Computed values

Crystal & Symmetry & Theory & Volume per atom [Å³ per atom] & experimental value \\
\hline
Zn2SiTe4 & I-42m & r2SCAN+rVV10 & 29.8 & - \\
Ti3InN & Cmcm & r2SCAN & 15.0 & - \\
CoIn3 & Pnma & r2SCAN & 19.8 & CoIn3 (P42/mnm): volume 20.68 Å³/atom (diffraction) \\
α-FeP4 & - & r2SCAN & 14.4 & FeP4 (C2221): volume 14.13 Å³/atom (diffraction) \\